Q: What unit cell volume has been measured for LaCu2Sn2 (P4/nmm, 10 atoms per cell, diffraction)?
A: 209 Å³.

Task: give the experimental result for PSBr3 (cubic, Pa-3, 40 atoms per cell, X-ray diffraction).
Answer: unit cell volume 1340 Å³

Q: What unit cell volume has been measured for NbAs (I41md, 8 atoms per cell, diffraction)?
A: 139 Å³.

Q: What unit cell volume has been measured for RbVSO6 (P212121, Z = 4, powder, neutron and X-ray diffraction)?
A: 537 Å³.

Q: What unit cell volume has been measured for Na3LiMo2H12O14 (R3c, hexagonal axes, Z = 6, diffraction)?
A: 2060 Å³.

Q: What unit cell volume has been measured for H8C6NO2F (P212121, 72 atoms per cell, 150 K, diffraction)?
A: 597 Å³.

Q: What unit cell volume has been measured for Gd12InNi6 (Im-3, 38 atoms per cell)?
A: 925 Å³.

Task: give the experimental result for CdAg (Pm-3m, Z = 1, diffraction).
Answer: unit cell volume 37 Å³

Q: What unit cell volume has been measured for C8H9NOS (P-1, 40 atoms per cell, 223 K, diffraction)?
A: 414 Å³.

Q: What unit cell volume has been measured for C8H5ClN4 (P-1, 36 atoms per cell, 187 K, diffraction)?
A: 413 Å³.

Task: give the experimental result for BaF2 (Fm-3m, 12 atoms per cell, X-ray powder diffraction standard).
Answer: unit cell volume 238 Å³

Q: What unit cell volume has been measured for PtSb2 (Pa-3, 12 atoms per cell, 300 K)?
A: 266 Å³.

Task: give the experimental result for Cs2AgSbCl6 (Fm-3m, Z = 4, single crystal, 213 K, single-crystal X-ray diffraction).
Answer: unit cell volume 1210 Å³

Q: What unit cell volume has been measured for PuSi2 (I41/amd, 12 atoms per cell, diffraction)?
A: 216 Å³.

Task: give the experimental result for Na2SrSnS4 (trigonal, R3c, hexagonal axes, 144 atoms per cell).
Answer: unit cell volume 3500 Å³

Q: What unit cell volume has been measured for YCrB4 (Pbam, Z = 4, powder X-ray diffraction)?
A: 236 Å³.

Task: give the experimental result for HfSiO4 (hafnon, zircon type, I41/amd, 24 atoms per cell, X-ray diffraction).
Answer: unit cell volume 259 Å³

Q: What unit cell volume has been measured for Mg2Pb (antifluorite, Fm-3m, 12 atoms per cell)?
A: 321 Å³.

Task: give the experimental result for Cu2AsH7PbO9 (P21/c, 80 atoms per cell, 293 K, diffraction).
Answer: unit cell volume 780 Å³

Task: give the experimental result for ErCrO4 (I41/amd, 24 atoms per cell, diffraction).
Answer: unit cell volume 309 Å³

Q: What unit cell volume has been measured for RbBrO3 (G0_7 type, R3m, hexagonal axes, Z = 3)?
A: 270 Å³.

Q: What unit cell volume has been measured for K3Ta2S11 (C2/c, 128 atoms per cell, diffraction)?
A: 3330 Å³.

Q: What unit cell volume has been measured for CaAl2Si2H4O10 (Cmcm, Z = 4, 296 K, diffraction)?
A: 676 Å³.

Q: What unit cell volume has been measured for MnS (rock salt, Fm-3m, Z = 4, diffraction reference card)?
A: 143 Å³.